IrSe2 (Pnma): calculated and measured properties

Volume
- calculated, B3LYP: 20.62 Å³/atom
- calculated, BLYP: 21.58 Å³/atom
- calculated, r2SCAN0: 19.3 Å³/atom
- calculated, DFT (PBEsol): 19.41 Å³/atom
- calculated, PBE0: 19.49 Å³/atom
- calculated, DFT (LDA): 19.04 Å³/atom
- calculated, revPBE+D3: 19.2 Å³/atom
- calculated, optB88-vdW: 20.35 Å³/atom
- calculated, revPBE: 20.55 Å³/atom
- calculated, hybrid DFT (HSE06): 19.44 Å³/atom
- calculated, BEEF-vdW: 20.58 Å³/atom
- calculated, DFT (PBE): 20.23 Å³/atom
- calculated, r2SCAN+D4: 19.59 Å³/atom
- calculated, DFT (r2SCAN): 19.82 Å³/atom
- measured: 19.35 Å³/atom (diffraction)

Band gap
- calculated, PBE0: 1.45 eV
- calculated, r2SCAN with its own U and V, on the r2SCAN structure: 0.31 eV
- calculated, r2SCAN with spin-orbit coupling, on the r2SCAN structure: 0.23 eV
- calculated, r2SCAN+D4: 0.25 eV
- calculated, revPBE: 0.00 eV
- calculated, AM05: 0.09 eV
- calculated, MS2: 0.33 eV
- calculated, SCAN: 0.31 eV
- calculated, DFT (r2SCAN): 0.24 eV
- calculated, DFT (PBE): 0.00 eV
- calculated, LAK: 0.35 eV
- calculated, BLYP: 0.00 eV
- calculated, DFT (LDA): 0.06 eV
- calculated, hybrid DFT (HSE06): 0.68 eV
- measured: 1.0 eV (optical gap, 298 K, approximate)